First-principles data

Within PET-OMAD-S (machine-learned potential), Ta3W3Al2 (space group No. 155) is found to have a lowest optical phonon frequency at Γ (imaginary shown as negative) of 88.45 1/cm.

Within r2SCAN, of the electrons alone, KCuThTe3 (space group No. 63) is found to have a refr. index of 2.618.

Tl2Pb5F12 (space group No. 139) was studied in r2SCAN+rVV10, where its static dielectric constant κ equals 22.

Within DFT-r2SCAN, Y2PSe (space group P4/mmm) is found to have a calculated bandgap energy of 0.0 eV.

ScAlNAs (space group P3m1) was studied in PW91, where its electron effective mass m* equals 0.90 m_0.

Na4MgMn3As4 (space group No. 111) was studied in DFT-PBE, where its maximum local magnetic moment equals 3.74 Bohr magnetons and its magnetisation μ0M equals 0.00 T.

Within DFT (LDA), Pt2P (space group No. 225) (remark: doubtful: the cell is unstable against strain in DFT) is found to have a stiffness matrix element C11 of 133.7 GPa, a stiffness matrix element C12 of 277.4 GPa and a stiffness matrix element C44 of 33.68 GPa.

Within DFT-HSE06, Cs3Bi2Cl9 (space group No. 164) is found to have a calculated minimum direct band gap of 3.84 eV. Experimentally, Cs3Bi2Cl9 (Pnma) has a smallest direct gap of 4.42 eV (295 K, continuum onset).

Gd4Mg5Ag7 (space group No. 215) was studied in DFT-PBE, where its mass per unit volume equals 6.99 g/cm³, its energy relative to competing phases equals 19 meV/atom, its E_coh per atom equals 2.76 eV/atom and its DOS at EF equals 0.84 per eV per atom.

Within GLLB-SC, YAl2N3 (space group No. 164) is found to have a calculated direct band gap of 2.720 eV.

MnHfV2O8 (space group No. 119) was studied in r2SCAN+U, where its mass per unit volume equals 5.40 g/cm³ and its energy relative to competing phases equals 16 meV/atom.

KLuCr2O8 (space group No. 82) was studied in DFT-r2SCAN, where its formation energy from the elements equals -2.3 eV/atom.

Li5CuI6 (space group No. 157) was studied in r2SCAN+D4, where its mass per unit volume equals 3.76 g/cm³ and its energy relative to competing phases equals 35 meV/atom.

rock salt BaO was studied in DFT-HSE06, where its calculated bandgap energy equals 3.2 eV. Measurements on it find a band gap of 3.98 eV (NaCl structure, 2 K, direct, at X).

NdCoAl2 (space group Cmcm) was studied in DFT-r2SCAN (remark: 4f levels left out), where its calculated bandgap energy equals 0.0 eV.

rock salt SrSe (space group No. 225) (-2.4% axial strain along [110] at fixed cross-section) was studied in DFT-PBEsol, where its orientationally averaged effective hole mass (harmonic average) equals 0.397 m_0, its energy relative to the unstrained structure equals 4.769 meV/atom and its uniaxial tensile stress (negative in compression) equals -2.113 GPa.

Within PBE+D3(BJ), a 2D form of Ga2TeSe (space group No. 160) (2-layer-thick film) is found to have an energy of cleavage of 0.3 J/m^2.

Within PET-OMAD-S+D3(BJ) (machine-learned potential), HfSiO4 (space group No. 109) (at 20 gigapascals) is found to have a volume of 9 A^3/atom. Experiment gives HfSiO4 (I41/amd) at ambient pressure a volume of 10.73 Å³/atom (diffraction).

Within DFT-PBEsol, hcp Hf is found to have an average DOS within approximately ±0.2 eV of the Fermi level of 0.789 states/eV per atom, an isotropically averaged Drude plasma energy of 4.235 eV, an intraband plasma energy for polarisation parallel to the basal plane of 4.154 eV, a Drude plasma energy ħω_p along the c axis of 4.391 eV, a ρ × λ (directional average) of 13.60 10⁻¹⁶ Ω m² and an ab-plane ρ × λ of 15.06 10⁻¹⁶ Ω m².

ZrNi2Al5 (space group No. 139) (wavelength: 633, thickness: 10) was studied in DFT-r2SCAN, where its b* equals 3, its CIELAB chroma C*ab equals 3, its solar-weighted absorptance of a planar surface equals 45 %, its visible light transmittance of a film 10 nm thick equals 24 %, its hyperbolic window width ΔE equals 0.00 eV and its 633 nm reflectivity contrast between light polarizations equals 4 points.

Within r2SCAN+rVV10, Cs2PdICl5 (space group No. 107) is found to have a ν (strongest Raman line) of 297 1/cm, a Raman scattering efficiency of the strongest peak above 50 cm⁻¹ of 9778.0 10⁻⁹ per cm and steradian, a total Raman scattering efficiency above 50 cm⁻¹ (excluding LO modes) of 32460.1 10⁻⁹ per cm and steradian, an area of the strongest Raman peak normalized to the total area above 50 cm⁻¹ (LO phonons omitted) of 30 % and an ω_max(Γ) without LO-TO splitting of 328 1/cm.

Tl2Bi3Cu3S7 (space group Cm) was studied in DFT-r2SCAN, where its formation energy from the elements equals -0.4 eV/atom.

RbAlMo2O8 (space group No. 164) was studied in DD-r2SCANH with spin-orbit coupling, where its calculated bandgap energy equals 7.3 eV.

Within DFT (LDA), half-Heusler MgAgSb is found to have a volume of 22 A^3/atom. In the lab, MgAgSb (I-4c2) shows a volume of 22.27 Å³/atom (diffraction).